First-principles data

With DFT-r2SCAN, we obtain for CsTaF6 in Pa-3 (remark: without LO-TO splitting) a highest optical phonon frequency at Γ of 686 cm^-1.

Calculations on LiAlO2 (lithium aluminum oxide) in Fmm2 with DFT-r2SCAN (remark: without LO-TO splitting) yield a highest optical phonon frequency at Γ of 918 cm^-1.

Calculations on hexagonal La2O3 in P-3m1 with DFT-PBEsol (remark: without LO-TO splitting) yield a highest optical phonon frequency at Γ of 439 cm^-1. When it is measured, the highest zone-centre phonon is 408 cm⁻¹ (single crystal, Raman spectroscopy).

With DFT-PBEsol, we obtain for NaHgF2 in R-3m (remark: without LO-TO splitting) a highest optical phonon frequency at Γ of 400 cm^-1.

With DFT (LDA), we obtain for TiMo2 in P-3m1 (remark: without LO-TO splitting) a highest optical phonon frequency at Γ of 259 cm^-1.

Calculations on CuBC4N4 in P-43m with r2SCAN+rVV10 (remark: without LO-TO splitting) yield a highest optical phonon frequency at Γ of 2317 cm^-1.

Calculations on Cd2SSe in P3m1 (+1.5% uniaxial strain along [0001]) with Stillinger-Weber (force field) (remark: without LO-TO splitting) yield a highest optical phonon frequency at Γ of 361 cm^-1.

With PET-OMat-S (machine-learned potential), we obtain for rock-salt ZrN in Fm-3m (-1.5% biaxial strain in the (001) plane) (remark: without LO-TO splitting) a highest optical phonon frequency at Γ of 500 cm^-1.

With DFT-PBEsol, we obtain for SrSnGe (strontium tin germanide) in P-6m2 (remark: without LO-TO splitting) a highest optical phonon frequency at Γ of 181 cm^-1.

With DFT-PBEsol, we obtain for Ba2PI in R-3m (remark: without LO-TO splitting) a highest optical phonon frequency at Γ of 206 cm^-1.

Calculations on ZrTa3C4 (zirconium tantalum carbide) in Pmmm with PET-MAD-S 1.6 (machine-learned potential) (remark: without LO-TO splitting) yield a highest optical phonon frequency at Γ of 640 cm^-1.

Calculations on L12 Ni3Si (+1.6% uniaxial strain along [111]) with PET-MAD-S 1.6 (machine-learned potential) (remark: without LO-TO splitting) yield a highest optical phonon frequency at Γ of 327 cm^-1.